rhombohedral SrNiBr₆ in R3̄m; r²SCAN; minimum optical phonon frequency ω_min at the Γ point (imaginary modes negative): -37.26 1/cm
orthorhombic CZSiS, (001) biaxial strain, ε = -1.5%; DD-RSH-CAM; computed minimum direct band gap: 3.388 eV; vs experiment: unstrained Cu2ZnSiS4 (wurtz-stannite, Pmn21): smallest direct gap 3.32 eV (300 K)
double perovskite Sr₂SmSbO₆; r2SCAN shifted to the HSE06 gap (remark: 4f levels left out); photon energy at which the direct absorption coefficient reaches 1 μm⁻¹: 6.03 eV; computed onset energy in excess of the band gap E_g: 0.40 eV; photon energy at which the direct absorption coefficient reaches 10 μm⁻¹: 6.39 eV; direct absorption coefficient at 589 nm: 0.00 per μm; ideal solar conversion efficiency of a 0.5 micron thick PV cell without phonon-assisted absorption: 0.0 %
Hf2Fe5GeB2 in P4/mbm; r²SCAN; magnetization M: 0.25 Bohr magnetons per atom
tetragonal Ba₂ZnIn₄Ge₃ in P4̄m2; r²SCAN; computed bandgap energy: 0.00 eV
CoPt(100) (P4/mmm)/Co(101̄0) (P6₃/mmc) junction; r2SCAN+rVV10; ideal work of separation: 4.10 J m⁻²; shortest film–substrate distance: 2.23 Å; CPD: -0.30 eV
tetragonal In₂BiSe in I4₁/amd; r2SCAN+rVV10; V_zz(In): 10.2 ×10²¹ V/m²; asymmetry parameter of the electric field gradient at In: 0.81; magnitude of e²qQ/h at the In site: 190 MHz; frequency of the uppermost In NQR line: 29.9 MHz; V_zz(Bi): 4.43 ×10²¹ V/m²; asymmetry parameter of the electric field gradient at Bi: 0.00
trigonal ScSnTe₃ in P3̄1m; PET-OMat-S+D3(BJ) (machine-learned potential); ΔE_f: -0.64 eV atom⁻¹
rhombohedral Tb₇CoI₁₂ in R3̄, T/K = 300; r2SCAN+rVV10; κ_L along a: 0.68 W m-1 K-1; LTC along the b-axis: 0.68 W m-1 K-1; LTC along the c-axis: 0.69 W m-1 K-1
orthorhombic hafnium germanate (HfGeO₄) in Pmmm; r²SCAN; atomic volume: 11.0 Å³/atom; vs experiment: HfGeO4 (I41/a): volume 10.34 Å³/atom (diffraction)
tetragonal MgNi₄H₄ in I4/m; GGA-PBEsol; shear modulus: 62 GPa; modulus of elasticity: 162 GPa
tetragonal YAgSe₂ in P4̄2₁m; r²SCAN; electron effective mass for density of states calculations: 0.41 m_e; 300 K effective density of conduction-band states N_C: 6.5e+18 cm^-3; E_CB2 − E_CB1: 0.24 eV; hole effective mass m_h*: 0.59 m_e; hole DOS mass m_dh: 0.57 m_e; valence-band effective DOS at 300 K: 1.1e+19 cm^-3
rhombohedral La₂Mg₁₆Al in R3m; r²SCAN; shear modulus: 34.6 GPa; modulus of elasticity: 81.1 GPa; Poisson's ratio ν: 0.17; crystallographic density D_x: 2.50 g/cc; modulus of hydrostatic compression: 41.2 GPa; universal anisotropy index (5G_V/G_R + K_V/K_R − 6): 0.04
rhombohedral Mg₂Al₃TiS₈ in R3̄m; r²SCAN; band-gap shift per unit pressure: -9.7 meV/GPa; computed volumetric deformation potential of the energy gap: 0.83 eV; computed V(∂E_g^dir/∂V): 0.61 eV; volume dependence of the magnetic moment, ∂ln m/∂ln V: 0.26; modulus of hydrostatic compression: 85.5 GPa
orthorhombic C₄H₁₀N₂O₄ in Pccn; r2SCAN+D3(BJ) (remark: doubtful); directionally averaged hole effective mass (harmonic mean): 6.555 m_e
tetragonal MgRh₂Te in P4/mmm; r²SCAN; ΔE_f: -0.36 eV atom⁻¹